DFT results

formula & symmetry & case & theory & result & experimental value \\
\hline
zinc-blende CdTe & - & at 2 GPa & PBE & cell volume per atom 34 Å3/atom & CdTe (F-43m) at ambient pressure: volume 34.01 Å³/atom (diffraction) \\
SrAcTl2 & Fm-3m & - & linear response in PBEsol & dimensionless e-ph coupling constant 0.78 & - \\
beryllium-doped GaAs with a dopant concentration of 10^19.4 cm⁻³, grown at 950 °C and anion share 0.7 & - & - & VASP (PBEsol with hybrid band edges) & log10 of the hole concentration in cm⁻³ 19.40; acceptor transition level relative to the VBM 0.0202 eV; common logarithm of the solubility per cubic centimeter 20.56; chemical potential excess over saturation -0.514 eV & - \\
Cs2TiN2 & Ibam & - & PBE & cell volume per atom 26 Å3/atom & - \\